composition, source, unit cell volume
"KZn13 (Fm-3c, 112 atoms per cell, X-ray powder diffraction)", experimental, "1888 Å³, or 16.86 Å³ per atom"
"LiPd (P-6m2, 2 atoms per cell, diffraction)", experimental, "27.7 Å³, or 13.85 Å³ per atom"
"Be5Pd (C15b, F-43m, Z = 4, ordered)", experimental, "214.1 Å³, or 8.92 Å³ per atom"
"KZrCuSe3 (Cmcm, Z = 4, single crystal, 113 K, single-crystal X-ray diffraction)", experimental, "570.9 Å³, or 23.79 Å³ per atom"
"Er2NiAs2 (P63/mmc, 10 atoms per cell, powder, X-ray diffraction)", experimental, "198.1 Å³, or 19.81 Å³ per atom"
"H14C6NClO (P21, Z = 2, 293 K, diffraction)", experimental, "419.6 Å³, or 9.12 Å³ per atom"
"TbPdAl (P-62m, Z = 3, 295 K, XRD)", experimental, "178.5 Å³, or 19.84 Å³ per atom"
"LiHg (Pm-3m, Z = 1, diffraction)", experimental, "35.51 Å³, or 17.76 Å³ per atom"